First-principles data

At the r2SCAN level, Ag2Au3Ga (space group #15) shows a theoretical density of 13.98 g/cm³, an energy above the convex hull of competing phases of 22 meV/atom, a cohesion energy of 3.24 eV/atom and a DOS(EF) of 0.28 per eV per atom.
At the r2SCAN with the coupling to phonons level, TiV2C3 (space group C2/m) (spin-orbit: if heavy) shows a Sommerfeld coefficient γ (r2SCAN, SOC-corrected where applicable) of 10.96 mJ/(mol K²).
At the r2SCAN level, Pd7GaTe2 (space group #139) shows a Te 5s PDOS per atom integrated over occupied states of 1.7, an occupied Te 5s band center relative to the Fermi level of -12.81 eV, a Te 5p PDOS per atom integrated over occupied states of 4.1 and an occupied Te 5p band center relative to the Fermi level of -4.77 eV.
At the r2SCAN with HSE06 band edges level, Zr vacancy in ZrTiO4 (space group P2/c) shows a transition level ε(3+/4+) measured down from the CBM of 3.74 eV, a transition level ε(0/3+) measured from the VBM of 1.06 eV, a transition level ε(0/3+) measured down from the CBM of 3.69 eV, an acceptor ionization energy (-/0) of 1.49 eV and a transition level ε(-/0) measured down from the CBM of 3.26 eV.
At the r2SCAN level, La2CuAsS5 (space group #36) shows a mean Bader basin volume V_Bader of La of 20.6 Å³, a mean Bader basin volume V_Bader of Cu of 13.5 Å³, a mean Bader basin volume V_Bader of As of 17.3 Å³ and a mean Bader basin volume V_Bader of S of 25.6 Å³.
According to LDA, MgCd3STe3 (space group #156) has an effective mass of electrons of 0.09 m_e.
According to r2SCAN, BaCrS2 (space group P4/nmm) (at 300 K) has an a-axis κph within one 100 nm crystallite of 3.0 W/m-K, a single-grain lattice thermal conductivity κl (b axis, 100 nm grain) of 3.0 W/m-K and a lattice thermal conductivity κL of an individual 100 nm crystallite along the c axis of 1.5 W/m-K.
According to OFR2, chalcopyrite CdSiP2 has a formation energy from the elements of -0.2 eV/atom. As measured, it has a formation enthalpy of -108.8 kJ/mol, or -0.2819 eV/atom.
At the r2SCAN + spin-orbit coupling level, TeSe5 (space group #5) (remark: The undoped crystal's own electrons and holes change the coefficient by 10 μV/K or more up to 10¹⁸ per cm³ at 900 K, and the second set's often at heavier doping and lower temperature too. Those values hang on the gap, and on giving electrons and holes the same relaxation time. r2SCAN usually makes a gap too narrow. HSE06 gives these bands a gap of 1.30 eV) shows a S (undoped, τ ∝ 1/DOS, 600 K) of -660 μV/K and a S (undoped, τ ∝ 1/DOS, 900 K) of -404 μV/K.
At the r2SCAN+rVV10 level, the (111) surface of rock-salt YTe (space group #225) (terminated by a half-occupied layer of Te, with Y beneath) shows a surface energy of 1.0 J m-2.
According to r2SCAN+rVV10, Er2AlSi3 (space group #62) has a r2SCAN+rVV10 work of adhesion Wad with Mg(0001) of 1.36 J m-2, a γ_int with Mg(0001) (r²SCAN+rVV10) of 0.51 J m-2 and an adhesion-to-cohesion ratio for contact with magnesium (0001) at the r²SCAN-rVV10 level of 0.958.
At the r2SCAN0 level, Th3P4-type La3Te4 shows a Debye temperature TD of 166 K. Experimentally, La3Te4 (I-43d) has a Debye temperature of 205 K (calorimetric, low-temperature heat capacity).
At the r2SCAN level, monoclinic Cu2SiS3 shows a hull distance of 6 meV/atom, a cohesion energy of 4.10 eV/atom and a theoretical density of 3.99 g/cm³. Experiment gives Cu2SiS3 (Cc) a density of 3.63 g/cm³ (low-temperature).
At the r2SCAN+U shifted to the HSE06 gap level, LaFeGe2O7 (space group #14) shows a direct optical absorption onset E_onset at 1 μm⁻¹ of 4.06 eV, a theoretical onset–gap separation (E_onset − E_gap) of 0.01 eV, a direct optical absorption onset E_onset at 10 μm⁻¹ of 4.53 eV, a direct absorption coefficient at 589 nm of 0.00 per μm and a limiting efficiency of a 0.5-micrometre-thick solar cell based on the direct absorption spectrum of 0.0 %.
At the r2SCAN + spin-orbit coupling level, Ag2TeSe (space group Cm) (remark: The undoped crystal's own electrons and holes change the coefficient by 10 μV/K or more up to 10²¹ per cm³ at 300 K, up to 10²¹ at 600 K and up to 10²¹ at 900 K, and the second set's often at heavier doping and lower temperature too. Those values, of which some even have their sign reversed, hang on the overlap, and on giving electrons and holes the same relaxation time. r2SCAN can close a real gap. HSE06 gives these bands no gap) shows an undoped electrical conductivity normalised by relaxation time τ (third principal axis, 300 K) of 44 ×10¹⁸ per Ω m s, an undoped electrical conductivity normalised by relaxation time τ (third principal axis, 600 K) of 45 ×10¹⁸ per Ω m s and an undoped electrical conductivity normalised by relaxation time τ (third principal axis, 900 K) of 46 ×10¹⁸ per Ω m s.
According to PET-OMAD-S (machine-learned potential), HfNiGe2 (space group #31) (-1.5% biaxial strain in the (100) plane) has a cell volume per atom of 15 Å3/atom.
According to r2SCAN+rVV10, K4TlLa3S8 (space group #166) has a hull distance of 47 meV/atom, a cohesion energy of 4.51 eV/atom, a theoretical density of 3.85 g/cm³ and a ΔHf (incl. SOC) of -1.801 eV/atom.
At the r2SCAN level, TiW7 (space group Im-3m) (at 300 K) (remark: metallic, and in good metals electrons carry most of the heat; the lattice part leaves out scattering by electrons, so may be too high) shows an electronic thermal conductivity κe at room temperature estimated using the Wiedemann-Franz law of 130 W/m-K, a lattice contribution to the thermal conductivity of 70 W/m-K, an isotopically pure κph of 78 W/m-K, a lattice thermal conductivity at a grain size of 100 nm of 30 W/m-K, a lattice thermal diffusivity of 29 mm²/s, a heat capacity at constant volume (Cv) of 2.46 MJ/(m³ K) and a heat-capacity-weighted anharmonic linewidth (% of frequency) of 0.11.
At the r2SCAN level, YMn2GaC (space group #63) shows a slope of ln(magnetic moment) vs. ln(volume) of 1.35 and a K of 93.2 GPa.
At the r2SCAN level, CdHgZn2S4 (space group #40) shows a cell volume per atom of 22 Å3/atom.
At the r2SCAN+rVV10 level, CsKEu2Bi2 (space group #99) shows a principal component of the electric field gradient at the cesium site of 1.57 ×10²¹ V/m², an EFG asymmetry (Cs) of 0.00, an unsigned quadrupole coupling constant (QCC) of Cs of 0.130 MHz, a highest zero-field quadrupole resonance frequency of the Cs nuclei of 0.028 MHz, a principal component of the electric field gradient at the potassium site of -0.38 ×10²¹ V/m² and an EFG asymmetry (K) of 0.00.
At the HSE06 + spin-orbit coupling level, electrons in K3PdH5 (space group P4/mbm) shows a Seebeck coefficient at 600 K and a carrier concentration of 1e+18 cm⁻³ of -678 μV/K, a Seebeck coefficient at 600 K and a carrier concentration of 1e+19 cm⁻³ of -481 μV/K, a Seebeck coefficient at 600 K and a carrier concentration of 1e+20 cm⁻³ of -291 μV/K and a Seebeck coefficient at 600 K and a carrier concentration of 1e+21 cm⁻³ of -135 μV/K.
At the PBEsol level, VWMnB4 (space group Imm2) shows a phonon-limited resistivity along the most conductive direction at room temperature of 17.19 micro-ohm cm, an absolute value of the average spin polarisation of the phonon-limited current of 0.00 % and a maximum spin polarization of the phonon-limited current over all directions of 0.00 %.
At the r2SCAN level, Rb2Al2O(AsO4)2 (space group #2) shows a hull distance of 21 meV/atom, a cohesion energy of 4.90 eV/atom and a theoretical density of 3.49 g/cm³.
According to r2SCAN, CoZnSn (space group #11) has a Sn 5p PDOS per atom integrated over occupied states of 3.1 and an occupied Sn 5p band center relative to the Fermi level of -3.59 eV.
According to r2SCAN, SrCa2SbBO3 (space group #194) has a theoretical density of 3.75 g/cm³ and a cohesion energy of 5.48 eV/atom.
According to r2SCAN, a neutral Mo vacancy (site 1 of 7) in WMo15 (space group Cmmm) (32-atom cell, W-rich) has a defect formation energy of 3.2 eV.
According to PBEsol, AlPO4 (space group #63) has a B0 of 127 GPa. In the lab, AlPO4 (Cmcm) shows a bulk modulus of 118 GPa.
According to ensemble Monte Carlo (on r2SCAN's valleys corrected by HSE06), Cu2InBSe4 (space group #82) has an average electron transit velocity for the first 50 nm traveled in a 100 kV/cm field of 3.58 10⁷ cm/s and an electron drift velocity at 100 kV/cm of 0.80 10⁷ cm/s.
According to r2SCAN+U, MnCrGeF6 (space group Cc) has a hull distance of 163 meV/atom and a theoretical density of 3.48 g/cm³.
At the r2SCAN+rVV10 level, AuSn4As3 (space group #160) shows an exfoliation energy of 12.8 meV/Å², an E_exf of 23 meV/atom, an exfoliation energy from a more stable stacking of 32.0 meV/Å², a N(EF) of the monolayer of 0.23 per eV per atom and a vacuum potential jump across the isolated layer of 0.18 eV.
According to LDA, B2S3 (space group P3121) has a cell volume per atom of 17 Å3/atom. In experiments on B2S3 (P21/c), the volume is 20.04 Å³/atom (diffraction).